Calculated properties

At the r2SCAN+rVV10 level, KGeTe3 (P-1) shows an atomic volume of 35.5 Å3/atom. According to r2SCAN+rVV10, LiEuBi (Pnma) has an atomic volume of 27.1 Å3/atom. According to SG4, Ta2NbMoC3 (R3m) has an atomic volume of 11.8 Å3/atom. At the r2SCAN+SOC level, Mg4PdAg2 (R-3m) shows an atomic volume of 19.1 Å3/atom. At the r2SCAN meta-GGA level, LiAlGe7 (P-43m) shows an atomic volume of 21.5 Å3/atom. At the vdW-DF-C09 level, HfNb2MoC4 (C2/m) (ε_[001] = -1.5%, uniaxial) shows an atomic volume of 11.1 Å3/atom. At the r2SCAN+rVV10 level, SbSiTe4 (P-1) shows an atomic volume of 33.2 Å3/atom. At the r2SCAN meta-GGA level, BaAgAu2Ga2 (P-3m1) shows an atomic volume of 22.6 Å3/atom. At the r2SCAN+rVV10 level, ThTaMoO6 (P21/c) shows an atomic volume of 12.6 Å3/atom. At the DFT (PBEsol) level, Ta4RhGa (I422) shows an atomic volume of 16.6 Å3/atom. According to r2SCAN+rVV10, AgGa2Se4 (P-42m) has an atomic volume of 24.9 Å3/atom. According to DFT-LDA, Ta2MoOs (Fm-3m) has an atomic volume of 15.6 Å3/atom. At the HSE06 hybrid DFT level, CaMg2Zn3 (P4/mmm) shows an atomic volume of 20.3 Å3/atom. At the r2SCAN+rVV10 level, Ba2LiO2F (R-3m) shows an atomic volume of 21.1 Å3/atom. According to r2SCAN meta-GGA, La3AgO5 (P63/mcm) has an atomic volume of 15.2 Å3/atom. According to r2SCAN meta-GGA, GaSiO2(BO3) (P21) has an atomic volume of 10.0 Å3/atom. According to SevenNet-0 (machine-learned potential), Li3PO4 (P-43m) has an atomic volume of 16.4 Å3/atom. In experiments on Li3PO4 (Pnma), the volume is 9.83 Å³/atom (diffraction). At the r2SCAN meta-GGA level, PbSi4C (Imm2) shows an atomic volume of 19.3 Å3/atom. According to r2SCAN meta-GGA, AlB3Sb3As (Pm) has an atomic volume of 19.5 Å3/atom. According to r2SCAN+U, LiMn(PO4)2 (P-1) has an atomic volume of 10.4 Å3/atom. According to HSE06+D3(BJ), In2Al2Te3S3 (Cm) has an atomic volume of 26.2 Å3/atom. According to r2SCAN meta-GGA, NiRu4Cu3H2 (P3m1) has an atomic volume of 10.7 Å3/atom. According to r2SCAN meta-GGA, Nb5Ru (C2/m) has an atomic volume of 17.1 Å3/atom. At the AM05 level, Ag2InBSe4 (I-4) shows an atomic volume of 23.0 Å3/atom.